First-principles data

Task: estimate the PBEsol+DMFT result for V$_3$SnN [Pm$\bar{3}$m].
Answer: electronic heat capacity coefficient γ 14.530 mJ/(mol K²)

Q: What does r2SCAN+rVV10 give for Ba$_3$Au$_4$Sb$_2$ [C2/m]?
A: The energy above hull is 45 meV/atom, the cohesive energy is 3.98 eV/atom, the states at Fermi level is 0.25 per eV per atom, the unenhanced Sommerfeld coefficient is 5.31 mJ/(mol K²), the density is 8.96 g/cm³ and the formation energy with spin-orbit coupling is -0.915 eV/atom.

Q: What does DFT-PBEsol give for ordered W$_{0.75}$Mo$_{0.25}$ [P4/mmm]?
A: The entropy at 298.15 K is 31.64 J/(mol K).

Task: estimate the PBEsol+DMFT result for a TiVO$_4$(100) slab [Pmma] (3.8 Å film).
Answer: electronic heat capacity coefficient γ 38.988 mJ/(mol K²)

Task: estimate the DFT-r2SCAN result for Sr$_3$Pd$_4$P$_4$ [Pmmm].
Answer: energy above hull 0.0 meV/atom, cohesive energy 4.26 eV/atom, states at Fermi level 0.26 per eV per atom, unenhanced Sommerfeld coefficient 6.7 mJ/(mol K²) and density 6.19 g/cm³

Task: estimate the r2SCAN+rVV10 result for CuIn$_4$AlSe$_8$ [P$\bar{4}$2m].
Answer: vibrational entropy (50 K) 91 J/(mol K), vibrational entropy (100 K) 221 J/(mol K), vibrational entropy (200 K) 416 J/(mol K), vibrational entropy (298 K) 545 J/(mol K), vibrational entropy (600 K) 781 J/(mol K) and vibrational entropy (1000 K) 958 J/(mol K)

Task: estimate the DFT-r2SCAN result for Sc$_4$Rh$_2$Ag [R$\bar{3}$m].
Answer: energy above hull 57 meV/atom, cohesive energy 4.91 eV/atom, states at Fermi level 0.59 per eV per atom, unenhanced Sommerfeld coefficient 9.80 mJ/(mol K²) and density 6.04 g/cm³

Experimentally, Mo2Ga2C (P63/mmc) has a bulk modulus of 139 GPa (synchrotron X-ray diffraction in a diamond anvil cell).
Q: What does DFT-r2SCAN give for Mo2Ga2C [P63/mmc]?
A: The volume at 300 K is 14.59 Å³/atom, the density at 300 K is 7.82 g/cm³, the static bulk modulus is 159 GPa, the bulk modulus at 0 K is 156 GPa, the bulk modulus at 300 K is 154 GPa and the heat capacity at constant pressure at 300 K is 109.5 J/(mol K).

Task: estimate the DFT-r2SCAN result for Fe–P metallic glass (77 at.% Fe and 23 at.% P) (remark: a learned potential made the glass).
Answer: vibrational entropy at 300 K 3.39 k_B per atom and zero-point energy 40.3 meV/atom

Q: What does r2SCAN+U give for YMnGaO$_5$ [Pbam]?
A: The isochoric heat capacity (50 K) is 12.8 J/(mol K), the isochoric heat capacity (100 K) is 48.0 J/(mol K), the isochoric heat capacity (200 K) is 110.4 J/(mol K), the isochoric heat capacity (298 K) is 146.4 J/(mol K), the isochoric heat capacity (600 K) is 183.2 J/(mol K) and the isochoric heat capacity (1000 K) is 193.6 J/(mol K).

Q: What does DFT-r2SCAN give for InGaWO$_6$ [P$\bar{3}$1c]?
A: The vibrational entropy (50 K) is 11.7 J/(mol K), the vibrational entropy (100 K) is 42.3 J/(mol K), the vibrational entropy (200 K) is 109.8 J/(mol K), the vibrational entropy (298 K) is 169.2 J/(mol K), the vibrational entropy (600 K) is 302.4 J/(mol K) and the vibrational entropy (1000 K) is 411.3 J/(mol K).

Q: What does PBEsol+DMFT give for CaNbP [P4/nmm]?
A: The electronic heat capacity coefficient γ is 7.173 mJ/(mol K²).

In the lab, Cu3AsSe4 (I-42m) shows a standard entropy of 325 J/(mol K) (298 K, EMF).
Task: estimate the PET-OMAD-S (machine-learned potential) result for Cu$_3$AsSe$_4$ [P$\bar{4}$3m].
Answer: lowest optical phonon at the zone centre (negative if imaginary) 55.53 cm⁻¹, mean linear thermal expansion coefficient at 300 K 8.840 10⁻⁶/K, mean Grüneisen parameter at 300 K 0.987, heat capacity at constant pressure at 300 K 192.16 J/(mol K) and entropy at 298.15 K 311.76 J/(mol K)

Q: What does DFT-r2SCAN give for ScPt$_7$P$_2$ [I4/mmm]?
A: The energy above hull is 61 meV/atom, the cohesive energy is 5.78 eV/atom, the states at Fermi level is 0.25 per eV per atom, the unenhanced Sommerfeld coefficient is 5.8 mJ/(mol K²), the density is 15.72 g/cm³ and the formation energy with spin-orbit coupling is -0.685 eV/atom.

Task: estimate the r2SCAN+rVV10 result for a-Si$_3$N (2.549 g/cm3) (remark: a learned potential made the glass).
Answer: vibrational entropy at 300 K 1.94 k_B per atom and zero-point energy 79.9 meV/atom

Q: What does DFT-r2SCAN give for Mg8Ga2Al [Immm]?
A: The energy above hull is 38 meV/atom, the cohesive energy is 2.14 eV/atom, the states at Fermi level is 0.36 per eV per atom, the unenhanced Sommerfeld coefficient is 9.3 mJ/(mol K²) and the density is 2.65 g/cm³.

Q: What does r2SCAN+U give for Pu7AsBr12 [R-3]?
A: The energy above hull is 4 meV/atom, the states at Fermi level is 0.60 per eV per atom, the unenhanced Sommerfeld coefficient is 28.2 mJ/(mol K²), the density is 6.28 g/cm³ and the states at Fermi level with spin-orbit coupling is 0.91 per eV per atom.

Task: estimate the r2SCAN, harmonic, at constant volume result for Ca3TeO6 [Ia-3].
Answer: harmonic heat capacity at 298 K by r2SCAN 193 J/(mol K)

Task: estimate the DFT-r2SCAN result for Ca2Cu2Ge3 [Cmcm].
Answer: energy above hull 32 meV/atom, cohesive energy 3.85 eV/atom, states at Fermi level 0.31 per eV per atom, unenhanced Sommerfeld coefficient 5.11 mJ/(mol K²) and density 5.34 g/cm³

Task: estimate the PBEsol+DMFT result for Ir$_4$Mn [C2/m] (at 8 GPa).
Answer: electronic heat capacity coefficient γ 29.620 mJ/(mol K²)

Task: estimate the r2SCAN+rVV10 result for BaSr2LaSe4 [P2/m].
Answer: energy above hull 51 meV/atom, cohesive energy 4.95 eV/atom, states at Fermi level 0.29 per eV per atom, unenhanced Sommerfeld coefficient 5.44 mJ/(mol K²) and density 5.16 g/cm³

Task: estimate the DFT-r2SCAN result for WPd$_2$Pt [P4mm].
Answer: energy above hull 53 meV/atom, cohesive energy 5.60 eV/atom, states at Fermi level 0.79 per eV per atom, unenhanced Sommerfeld coefficient 7.44 mJ/(mol K²), density 16.24 g/cm³ and formation energy with spin-orbit coupling -0.129 eV/atom

Task: estimate the r2SCAN+rVV10 result for BaTaP [P4/nmm].
Answer: energy above hull 131 meV/atom, cohesive energy 5.58 eV/atom, states at Fermi level 0.31 per eV per atom, unenhanced Sommerfeld coefficient 2.16 mJ/(mol K²), density 6.79 g/cm³ and formation energy with spin-orbit coupling -0.872 eV/atom

Task: estimate the DFT-r2SCAN result for MnPdTe [F-43m].
Answer: energy above hull 58 meV/atom, cohesive energy 3.66 eV/atom, states at Fermi level 0.02 per eV per atom, unenhanced Sommerfeld coefficient 0.15 mJ/(mol K²), density 7.61 g/cm³ and formation energy with spin-orbit coupling -0.453 eV/atom

Task: estimate the r2SCAN, harmonic result for MgSn2O5 [Cmcm].
Answer: ratio of the lowest phonon gap's upper edge to its lower (1 if there is no gap) by r2SCAN 1, zero-point energy by r2SCAN 69.9 meV per atom and vibrational entropy at 298 K by r2SCAN 144.0 J/(mol K)

Q: What does DFT-r2SCAN give for Mn$_3$SnN antiperovskite?
A: The isochoric heat capacity (50 K) is 26.5 J/(mol K), the isochoric heat capacity (100 K) is 66.0 J/(mol K), the isochoric heat capacity (200 K) is 99.0 J/(mol K), the isochoric heat capacity (298 K) is 111.0 J/(mol K), the isochoric heat capacity (600 K) is 121.0 J/(mol K) and the isochoric heat capacity (1000 K) is 123.5 J/(mol K).

Q: What does r2SCAN+U+rVV10 give for Rb2NaNiBr6 [R-3m]?
A: The energy above hull is 91 meV/atom, the states at Fermi level is 0.53 per eV per atom, the unenhanced Sommerfeld coefficient is 12.5 mJ/(mol K²) and the density is 4.07 g/cm³.

Task: estimate the DFT-r2SCAN result for PdIn with 1/10 substitution of Pd atoms by Co and 5/10 substitution of In atoms by Zn (remark: it fails the test of stability).
Answer: volume change on forming from the elements -10.8 %, heat of formation -0.493 eV/atom and energy above competing phases 0.063 eV/atom

Task: estimate the DFT-r2SCAN result for LaY$_2$Ni$_4$In$_2$ [C2/m].
Answer: energy above hull 66 meV/atom, cohesive energy 4.39 eV/atom, states at Fermi level 0.71 per eV per atom, unenhanced Sommerfeld coefficient 15.12 mJ/(mol K²) and density 7.19 g/cm³

Q: What does PBEsol+DMFT give for TaRh2Al [I4/mmm]?
A: The electronic heat capacity coefficient γ is 3.808 mJ/(mol K²).

Task: estimate the PBEsol+DMFT result for NbS [P-6m2].
Answer: electronic heat capacity coefficient γ 3.692 mJ/(mol K²)

Task: estimate the r2SCAN+rVV10 result for a-Ta$_{0.36}$Al$_{0.35}$Hf$_{0.29}$O$_x$ (remark: a learned potential made the glass).
Answer: vibrational entropy at 300 K 2.19 k_B per atom and zero-point energy 76.5 meV/atom